Calculated properties

Crystal & Space group & System & Method & Remark & Result & experiment \\
\hline
ErThCo & P21/m, No. 11 & - & r²SCAN with the coupling to phonons & - & γ (r2SCAN) 6.26 mJ/(mol K²) & - \\
Ba3Au4Bi4 & Immm, No. 71 & - & r²SCAN+rVV10 & - & g(EF) 0.22 per eV per atom & - \\
TiFeCoGa & F-43m, No. 216 & - & r²SCAN + spin-orbit coupling & The undoped crystal's own electrons and holes change the coefficient by 10 μV/K or more up to 10¹⁹ per cm³ at 300 K, up to 10²⁰ at 600 K and up to 10²⁰ at 900 K, and the second set's often at heavier doping and lower temperature too. Those values hang on the gap, and on giving electrons and holes the same relaxation time. HSE06 gives these bands a gap of 1.01 eV & undoped Seebeck coefficient at room temperature in the density-of-states scattering model 148 uV/K; undoped Seebeck coefficient at 600 K in the density-of-states scattering model 108 uV/K; undoped Seebeck coefficient at 900 K in the density-of-states scattering model 86 uV/K & - \\
BaAlGe & P63/mmc & La substituting for Ba (site 1 of 2), 1 in 16 & HSE06 hybrid DFT & doubtful: it includes the strain energy of another functional's geometry & substitution energy -0.5 eV & - \\
scheelite-type ZrSiO4 & - & +1.6% biaxial strain in the (001) plane & rigid-ion Morse (force field) & without LO-TO splitting & maximum zone-center phonon frequency (no LO-TO splitting) 886 1/cm & unstrained ZrSiO4 (I41/a): highest zone-centre phonon 887 cm⁻¹ (298 K, Raman) \\
a-SiO2/(Sc,Eu)Ox/a-HfO2 (Sc:Eu = 75:25 in the interlayer) & - & - & r2SCAN meta-GGA & a learned potential made the glass & Vth shift -0.112 V; thickness added by the inserted layer 2.26 angstrom; energy per cation relative to the crystalline oxide 0.075 eV & - \\
CuCr5S8 & F-43m, No. 216 & - & r2SCAN meta-GGA & - & m(Cu) -0.14 μ_B & - \\
In2Te3 & Imm2, No. 44 & (1 1 0) slab, top layer Te, then In, from the bulk band edges & HSE06 hybrid DFT & - & surface IP 5.5 eV & - \\
ZrZnGe2 & P4/nmm, No. 129 & - & SevenNet-l3i5 (machine-learned potential) & - & lowest optical phonon frequency at Γ (imaginary shown as negative) 60.62 1/cm & - \\
MgTiAgAu & F-43m, No. 216 & - & r2SCAN meta-GGA & - & CIE L* 74; a* value -1; colour coordinate b* 6; CIELAB chroma 6 & - \\
MgSiAsP & Cc & - & r2SCAN meta-GGA & - & gravimetric heat capacity at constant volume (298 K) 0.541 J g⁻¹ K⁻¹ & - \\
BaRh2F12 & P-1, No. 2 & - & r²SCAN+rVV10 & - & hole DOS effective mass 17 m₀; VB effective density of states at room temperature 1.7e+21 cm⁻³; E(VB) − E(VB−1) in the spin channel of the valence-band maximum 0.00 eV & - \\
Al8PAs5Sb2 & R3m, No. 160 & - & r2SCAN meta-GGA & - & hole effective mass mh* harmonically averaged over directions 0.298 m₀ & - \\
CdTl4Sb4Te & R3m, No. 160 & - & PET-MAD-S 1.6 (machine-learned potential) & - & volume per atom 37 A^3/atom & - \\
LiNd6O4(BO3)3F2 & C2/c, No. 15 & - & r2SCAN meta-GGA & 4f levels left out & E_hull 0.0 meV/atom; density 5.81 g/cm³ & - \\
Zr4Ir & P-421c, No. 114 & - & r2SCAN meta-GGA & - & volume per atom 22 A^3/atom & - \\
ZnSn0.625Si0.375As2 & I-42d & random alloy & r²SCAN+rVV10 & - & formation enthalpy -0.2 eV per atom & - \\
UCu4Al8 & I4/mmm, No. 139 & (1 1 0) slab, top layer a half layer of Cu, then 2 Al & r2SCAN meta-GGA & - & m_loc of the uppermost U sites 2.45 μ_B & - \\
PtIn6Ga2O8 & Fm-3m, No. 225 & - & r2SCAN meta-GGA & - & highest phonon frequency ω_max 626 1/cm; first moment of the normalized phonon density of states 283 1/cm; TD derived from the average phonon frequency 542 K; largest phonon band gap 26 1/cm; vibrational energy at 0 K 52.6 meV/atom; gravimetric heat capacity at constant volume (298 K) 0.308 J g⁻¹ K⁻¹ & - \\
alpha-VO(SO4) & - & - & r²SCAN+U & - & shear modulus of elasticity 49 GPa; Young modulus 112 GPa & - \\
InSe (0001) [P-6m2] with a ScB2 (0001) overlayer & - & - & r²SCAN+rVV10 & - & shortest nearest-neighbor distance across the interface 2.54 angstrom; dipole potential step across the interface -1.07 eV & - \\
CdAlAsSe & R3m, No. 160 & - & r²SCAN+rVV10 & - & E_hull 11 meV/atom; E_coh 3.37 eV per atom; density 4.85 g/cm³ & - \\
MnCuP4 & P2/m, No. 10 & - & HSE06 hybrid DFT & - & lowest optical phonon frequency at Γ (imaginary shown as negative) 172.4 1/cm & - \\
Na2S (111) with a Ru (0001) overlayer & - & - & r²SCAN+rVV10 & - & shortest nearest-neighbor distance across the interface 3.05 angstrom; dipole potential step across the interface 2.27 eV & - \\
ZrAu3 & Pmmn, No. 59 & - & r2SCAN meta-GGA & - & shear modulus of elasticity 47.7 GPa; Young modulus 130 GPa; Poisson's ratio 0.36; density 15.5 g/cm³; bulk modulus (K) 158 GPa; AU 0.48 & - \\
Al2V3Mo2 & R-3m, No. 166 & - & r2SCAN meta-GGA & - & volume per atom 14 A^3/atom & - \\
CaPd2Al4 & P42/mnm & - & r2SCAN meta-GGA & - & main component Vzz of the EFG tensor at Ca 0.66 ×10²¹ V/m²; calcium electric field gradient (EFG) asymmetry parameter 0.49; modulus of the calcium nuclear quadrupole coupling e²Qq/h 0.651 MHz; highest nuclear quadrupole resonance frequency of calcium 0.136 MHz; main component Vzz of the EFG tensor at Pd 4.10 ×10²¹ V/m²; palladium electric field gradient (EFG) asymmetry parameter 0.98 & - \\
KNi2Se3 & R-3m, No. 166 & - & HSE06 hybrid DFT & - & theoretical bandgap 1.0 eV & - \\
KSrBi & P4/nmm & - & HSE06 hybrid DFT & - & volume per atom 46 A^3/atom & - \\
SrHN & Cmcm & - & r2SCAN meta-GGA & - & theoretical Eg (direct) 1.667 eV & - \\
MgAlPO & Imm2, No. 44 & - & r²SCAN+rVV10 & - & formation enthalpy -1.8 eV per atom & - \\
Fe3Si & Fm-3m, No. 225 & -0.8% uniaxial strain along [001] & r2SCAN meta-GGA & - & lowest optical phonon frequency at Γ (imaginary shown as negative) 237.7 1/cm & - \\